DFT results

| Crystal | Symmetry | System | Method | Remark | ΔE_f [eV per atom] | expt. |
|---|---|---|---|---|---|---|
| Cu₃TaTe₄ (copper tantalum telluride) | I-42m | - | r2SCAN+rVV10 | - | -0.07 | - |
| RhCaSr | Cmce | - | DFT-r2SCAN | - | -0.24 | - |
| In₇Ge₃ | P2₁/m | - | DFT-r2SCAN | - | 0.02 | - |
| CuAl2O4 | Fd-3m | - | vdW-DF2 | - | -2.58 | formation enthalpy -1823 kJ/mol (298 K) |
| chalcopyrite zinc germanium arsenide | - | - | DFT-r2SCAN | - | -0.23 | formation enthalpy -73.2 kJ/mol |
| boehmite (HAlO₂) | Cmc2₁ | - | DFT (LDA) | doubtful: it includes the strain energy of another functional's geometry | -2.64 | formation enthalpy -996.1 kJ/mol (calorimetry) |
| MgCdIn4Se8 | R3m | - | r2SCAN+rVV10 | - | -0.80 | - |
| FeTaB₄ | P6/mmm | - | DFT (LDA) | doubtful: it includes the strain energy of another functional's geometry | -0.50 | - |
| Ir₂Sb₃ | P6₃/mmc | - | DFT-PBEsol | - | -0.14 | - |
| AgPt₁₅Pd₄ | P4/mmm | - | DFT-r2SCAN | - | -0.02 | - |
| W₄Nb | I4/m | - | DFT-HSE06 | - | -0.05 | - |
| PuCe₂CaN₄ | Imma | - | DFT-r2SCAN | - | -1.56 | - |
| CeIn2 | Cmmm | - | SevenNet-l3i5 (machine-learned potential) | - | -0.37 | - |
| SnPt₆Hf | P4/mmm | - | DFT-r2SCAN | - | -0.78 | - |
| InCu₄Y₂Ge₃ | P-4m2 | - | DFT-r2SCAN | - | -0.49 | - |
| PaCeSe₄ | P4/mmm | - | r2SCAN+rVV10 | - | -1.77 | - |
| Ir₂Ba₄O₉ | P-3m1 | - | DFT-r2SCAN | - | -2.08 | - |
| AlAuV₂ | I4/mmm | - | DFT-PBEsol | - | -0.28 | - |
| AlGaCaS₄ | Cmcm | - | DFT (LDA) | doubtful: it includes the strain energy of another functional's geometry | -1.32 | - |
| AuIrLa₃ | Cmcm | - | DFT-r2SCAN | - | -0.77 | - |
| SnLi₂I₄ | P1 | P1 order with 62% unlike pairs | DFT-r2SCAN | doubtful: it includes the strain energy of another functional's geometry | -1.13 | - |
| ordered PdNi₂Zn₂.₅Cd₀.₅ | I4/mmm | - | DFT-r2SCAN | - | -0.28 | - |
| Ga₄Pt₂Mg₃ | C2/m | - | DFT-r2SCAN | - | -0.60 | - |
| Ti₂CrSr₃O₉ | C2/m | - | r2SCAN+U | - | -3.18 | - |
| ordered Ga₀.₃₇₅Al₀.₆₂₅As₀.₇₅Sb₀.₂₅ | R3m | - | BEEF-vdW | - | -0.33 | - |
| CoPtO₂ | R-3m | - | DFT-PBEsol | - | -0.94 | - |
| NiLuO₂ | C2/m | - | r2SCAN+U | - | -2.46 | - |
| ordered Sr₀.₅Ca₀.₅Bi₃ | Cmmm | Cmmm order | DFT-PBEsol | - | -0.47 | - |
| NiB₈ | P-1 | - | DFT-r2SCAN | - | 0.00 | - |
| CaMg5As4 | P-3m1 | - | DFT-PBEsol | - | -0.77 | - |
| WFe₂O₆ | P4₂/mnm | - | r2SCAN+U | - | -1.91 | - |
| AuZr₂ | I4/mcm | - | r2SCAN+SOC | doubtful: it includes the strain energy of another functional's geometry | -0.45 | - |